DFT results

formula  space group  case  functional  volume [Å³/atom]  experiment
cubic Ge1 Pt1 Zr1  F4̄3m, #216  -3% uniaxial strain along [110]  PBEsol  19.0  unstrained Ge1 Pt1 Zr1 (Pnma): volume 16.91 Å³/atom (295 K, diffraction)
ScZrZn2  Fm-3m  -  r2SCAN  18.4  -
LaAuSn  P63mc  -  r2SCAN+D3(BJ)-ATM  26.0  -
tetragonal Li1 O4 Ti1 V1  P4₁22, #91  -  r2SCAN  10.3  -
In2AlN3  P3m1  -  PBE  14.1  -
cubic Ce3 In1 N1  Pm3̄m, #221  -  r2SCAN  24.9  -
LaYPd6  P4/mmm  -  r2SCAN  17.9  -
cubic Al1 La3 O1  Pm3̄m, #221  -  r2SCAN  25.6  -
rhombohedral Li1 Na1 O6 Ta2  R3, #146  no spin  r2SCAN  12.0  -
CaIBr  R-3  -  PBE  55.6  -
tetragonal Br4 Cd1 Li2  I4̄2m, #121  -  r2SCAN+rVV10  28.0  -
rock-salt BaTe  -  -  SCAN  43.8  volume 42.62 Å³/atom (diffraction)
monoclinic Ge1 Mo1 Si5 W2  Cm, #8  -0.75% biaxial strain in the (001) plane  PET-OMAD-S (machine-learned potential)  13.4  -
monoclinic Li1 Na2 S6 Y3  C2/m, #12  -  PET-OMAD-S (machine-learned potential)  21.4  -
NiAs-type CuSn  P6₃/mmc, #194  -  PBEsol  18.3  volume 19.33 Å³/atom (diffraction)
rhombohedral Bi1 Fe1 K1 O6 Os1  R3, #146  -  r2SCAN  12.6  -